Simulation summary

When B2BaHfO6 [R-3c, No. 167] is calculated with r2SCAN, harmonic, at constant volume, the isochoric heat capacity at 298 K from r2SCAN harmonic lattice dynamics is 163 J/(mol K).
We ran r2SCAN, harmonic, at constant volume on PbSe2 [Fd-3m] and found that its isochoric heat capacity at 298 K from r2SCAN harmonic lattice dynamics is 72.9 J/(mol K).
We ran r2SCAN, harmonic, at constant volume on B2 iron monosilicide (FeSi) and found that its isochoric heat capacity at 298 K from r2SCAN harmonic lattice dynamics is 41.0 J/(mol K). When FeSi (P213) is measured, the heat capacity is 48.18 J/(mol K) (single crystal, 297.99 K, adiabatic calorimetry).
We ran r2SCAN, harmonic, at constant volume on ScZrN2 [P4/mmm] and found that its isochoric heat capacity at 298 K from r2SCAN harmonic lattice dynamics is 76.4 J/(mol K).
We ran r2SCAN, harmonic, at constant volume on EuGe2-type strontium digermanide (SrGe2) and found that its isochoric heat capacity at 298 K from r2SCAN harmonic lattice dynamics is 71.7 J/(mol K).
When CsMg4P3 [P4/mmm, No. 123] (element: Mg) is calculated with r2SCAN, harmonic, at constant volume, the isochoric heat capacity at 298 K from r2SCAN harmonic lattice dynamics is 179.2 J/(mol K).
When Hf4N3 [R3m, No. 160] is calculated with r2SCAN, harmonic, at constant volume, the isochoric heat capacity at 298 K from r2SCAN harmonic lattice dynamics is 142.8 J/(mol K).
We ran r2SCAN, harmonic, at constant volume on KAuO2 (potassium aurate) [Pmmm, No. 47] and found that its isochoric heat capacity at 298 K from r2SCAN harmonic lattice dynamics is 82.0 J/(mol K).